{"compound": "BaAgGa2Sn", "space_group": "No. 44", "method": "DFT-r2SCAN", "E_form [eV atom⁻¹]": -0.43}
{"compound": "SrZrO3", "space_group": "Pnma", "system": "+6.75% shear strain between [010] and [100]", "method": "DFT-PBEsol", "lowest Γ-point phonon frequency excluding acoustic modes (imaginary reported as negative) [cm-1]": 80.48, "average ε∞": 4.686, "direction-averaged n(0)": 2.165}
{"compound": "Sr2Pd15Au2", "space_group": "No. 166", "method": "DFT-r2SCAN", "Sr-4d N(EF) per eV per Sr atom": 0.16, "Pd-4d N(EF) per eV per Pd atom": 1.15, "Au-5d N(EF) per eV per Au atom": 0.15}
{"compound": "KInSe2", "space_group": "No. 15", "experimental value": "volume = 31.17 Å³/atom (diffraction)", "method": "r2SCAN+rVV10", "volume per atom [Å3/atom]": 31.2}